DFT results

orthorhombic lanthanum trichloride [#62] was studied in HSE06, where its calculated smallest direct gap equals 5.59 eV. In experiments on LaCl3 (P63/m), the optical gap is 6.53 eV (10 K, luminescence excitation spectrum).
Within r²SCAN+rVV10, rhombohedral Li₂ThTe₃ [#148] is found to have an E_f of -1.28 eV per atom.
Within r²SCAN+rVV10, D022 TaPd₃ is found to have a calculated electronic band gap of 0.00 eV.
orthorhombic PtZnGe [#62] was studied in PBEsol, where its volume equals 17.1 Å³ per atom.